Calculated properties

## perovskite NiLaO3 (R-3c)
r2SCAN+U results
energy above hull: 0.0 meV/atom
states at Fermi level: 0.13 per eV per atom
unenhanced Sommerfeld coefficient: 1.55 mJ/(mol K²)
density: 7.17 g/cm³
observed: Sommerfeld coefficient 11.7 mJ/(mol K²) (on a single crystal), density 7.219 g/cm³ (rhombohedral)

## IrRu3O8 (Immm)
r²SCAN results
volume at 300 K: 10.59 Å³/atom
density at 300 K: 8.15 g/cm³
static bulk modulus: 265 GPa
bulk modulus at 0 K: 258 GPa
bulk modulus at 300 K: 256 GPa
heat capacity at constant pressure at 300 K: 216 J/(mol K)

## SnInSb (P6_3mc)
r2SCAN+rVV10 results
energy above hull: 125 meV/atom
cohesive energy: 2.98 eV/atom
states at Fermi level: 0.36 per eV per atom
unenhanced Sommerfeld coefficient: 2.52 mJ/(mol K²)
density: 6.75 g/cm³
formation energy with spin-orbit coupling: -0.008 eV/atom

## Co2La8Sr (C2/m)
r²SCAN results
energy above hull: 86 meV/atom
cohesive energy: 3.84 eV/atom
states at Fermi level: 0.90 per eV per atom
unenhanced Sommerfeld coefficient: 23.3 mJ/(mol K²)
density: 5.97 g/cm³

## La2Ru2Al (Immm), (100) surface, 4.0 Å film
PBEsol+DMFT results
electronic heat capacity coefficient γ: 17.865 mJ/(mol K²)

## CoIr8 (100) surface (I4/mmm), 8.0 Å thick film
PBEsol+DMFT results
electronic heat capacity coefficient γ: 30.483 mJ/(mol K²)

## Zr4N (Pm-3m)
PET-OMAD-S (machine-learned potential) results
lowest optical phonon at the zone centre (negative if imaginary): 165.9 cm⁻¹
mean linear thermal expansion coefficient at 300 K: 5.911 10⁻⁶/K
mean Grüneisen parameter at 300 K: 1.150
heat capacity at constant pressure at 300 K: 112.25 J/(mol K)
entropy at 298.15 K: 152.20 J/(mol K)

## monoclinic hafnium(IV) oxide (HfO2), 6 GPa
PBEsol results
lowest optical phonon at the zone centre (negative if imaginary): 137.0 cm⁻¹
mean linear thermal expansion coefficient at 300 K: 4.765 10⁻⁶/K
mean Grüneisen parameter at 300 K: 0.870
heat capacity at constant pressure at 300 K: 55.62 J/(mol K)
entropy at 298.15 K: 53.07 J/(mol K)
observed: HfO2 (P21/c) at ambient pressure: heat capacity 60.3 J/(mol K) (298.15 K, evaluated compilation); HfO2 (monoclinic, P21/c) at ambient pressure: linear thermal expansion coefficient 6.5 10⁻⁶/K (273 to 673 K), standard entropy 14.18 cal/(mol K) (298 K)

## amorphous Si68Al26B6 oxynitride with 18% N
r2SCAN+rVV10 results
remark: a learned potential made the glass
vibrational entropy at 300 K: 1.56 k_B per atom
zero-point energy: 104 meV/atom

## Zr2Ni21B6 (Fm-3m)
r²SCAN results
isochoric heat capacity (50 K): 90 J/(mol K)
isochoric heat capacity (100 K): 304 J/(mol K)
isochoric heat capacity (200 K): 531 J/(mol K)
isochoric heat capacity (298 K): 618 J/(mol K)
isochoric heat capacity (600 K): 693 J/(mol K)
isochoric heat capacity (1000 K): 713 J/(mol K)

## CuPtMn2 (I-4m2)
r²SCAN results
energy above hull: 0.0 meV/atom
cohesive energy: 4.46 eV/atom
states at Fermi level: 0.39 per eV per atom
unenhanced Sommerfeld coefficient: 3.72 mJ/(mol K²)
density: 11.09 g/cm³
formation energy with spin-orbit coupling: -0.442 eV/atom

## SnAlBa2S5 (Cmc2_1)
r2SCAN+rVV10 results
energy above hull: 75 meV/atom
cohesive energy: 4.61 eV/atom
states at Fermi level: 0.14 per eV per atom
unenhanced Sommerfeld coefficient: 2.97 mJ/(mol K²)
density: 4.16 g/cm³
formation energy with spin-orbit coupling: -1.605 eV/atom

## Al3FeLa (Pm-3m)
r²SCAN results
energy above hull: 89 meV/atom
cohesive energy: 4.21 eV/atom
states at Fermi level: 0.24 per eV per atom
unenhanced Sommerfeld coefficient: 2.85 mJ/(mol K²)
density: 4.75 g/cm³

## Pt5RuZr2 (Pbam)
r²SCAN results
energy above hull: 6 meV/atom
cohesive energy: 6.75 eV/atom
states at Fermi level: 0.58 per eV per atom
unenhanced Sommerfeld coefficient: 10.96 mJ/(mol K²)
density: 16.31 g/cm³
formation energy with spin-orbit coupling: -0.965 eV/atom

## ordered MgHf0.5Zr0.5CoGa (P-4m2), lattice fixed to that of Mg2HfZrRh2Ga2
PBEsol+DMFT results
electronic heat capacity coefficient γ: 17.164 mJ/(mol K²)

## WZn2CaN4 (Pmn2_1)
r²SCAN results
isochoric heat capacity (50 K): 28.8 J/(mol K)
isochoric heat capacity (100 K): 71.2 J/(mol K)
isochoric heat capacity (200 K): 123.2 J/(mol K)
isochoric heat capacity (298 K): 152.0 J/(mol K)
isochoric heat capacity (600 K): 184.0 J/(mol K)
isochoric heat capacity (1000 K): 193.6 J/(mol K)

## Ga4HgAs4Se (R3m)
r2SCAN+rVV10, harmonic results
ratio of the lowest phonon gap's upper edge to its lower (1 if there is no gap) by r2SCAN: 1
zero-point energy by r2SCAN: 30.9 meV per atom
vibrational entropy at 298 K by r2SCAN: 361 J/(mol K)

## Bi3La2Sr4O2 (I4/mmm)
r2SCAN+rVV10 results
energy above hull: 67 meV/atom
cohesive energy: 4.55 eV/atom
states at Fermi level: 0.38 per eV per atom
unenhanced Sommerfeld coefficient: 9.9 mJ/(mol K²)
density: 6.48 g/cm³
formation energy with spin-orbit coupling: -1.846 eV/atom

## AlCuBa (Pnma)
r²SCAN results
energy above hull: 133 meV/atom
cohesive energy: 3.28 eV/atom
states at Fermi level: 0.18 per eV per atom
unenhanced Sommerfeld coefficient: 1.23 mJ/(mol K²)
density: 5.18 g/cm³

## hcp iridium (Ir)
r²SCAN results
mean linear thermal expansion coefficient at 300 K: 6.907 10⁻⁶/K
mean Grüneisen parameter at 300 K: 2.711
heat capacity at constant pressure at 300 K: 25.26 J/(mol K)
entropy at 298.15 K: 37.66 J/(mol K)
observed: Ir (Fm-3m): Grüneisen parameter 1.97, heat capacity 25.1 J/(mol K) (273 to 373 K, mean over range); Ir (fcc, Fm-3m): linear thermal expansion coefficient 6.6 10⁻⁶/K (293 K), standard entropy 35.48 J/(mol K) (298.15 K)

## SnCuAs (P3m1)
r²SCAN results
energy above hull: 153 meV/atom
cohesive energy: 3.26 eV/atom
states at Fermi level: 0.23 per eV per atom
unenhanced Sommerfeld coefficient: 1.62 mJ/(mol K²)
density: 6.78 g/cm³
formation energy with spin-orbit coupling: 0.090 eV/atom

## Cu9Al4 with silver occupying 4 out of 36 copper sites
r²SCAN results
volume change on forming from the elements: -3.42 %
heat of formation: -0.196 eV/atom
energy above competing phases: 0.018 eV/atom

## Al4NiCa2Si2 (I4/mmm)
r²SCAN results
energy above hull: 0.0 meV/atom
cohesive energy: 4.14 eV/atom
states at Fermi level: 0.32 per eV per atom
unenhanced Sommerfeld coefficient: 6.84 mJ/(mol K²)
density: 3.00 g/cm³

## WV2CrN4 (P-6m2)
PBEsol+DMFT results
electronic heat capacity coefficient γ: 16.720 mJ/(mol K²)